First-principles data

Zr2Pt2SeS7, sheet | HSE06@PBE | computed band gap 1.7 eV
B1 cadmium sulfide | r²SCANh | computed band gap 1.3 eV [measured: CdS (hexagonal, P63mc): band gap = 2.42 eV]
vacancy-ordered double perovskite cesium hexachlorostannate in #225, +1% (001) biaxial strain | GW (G₀W₀@PBE) | computed band gap 5.2 eV [measured: unstrained Cs2SnCl6 (Fm-3m): optical gap = 4.66 eV (diffuse reflectance)]
Ba3 F4 Sb1 in #164 | r²SCAN+rVV10 | computed band gap 0.0 eV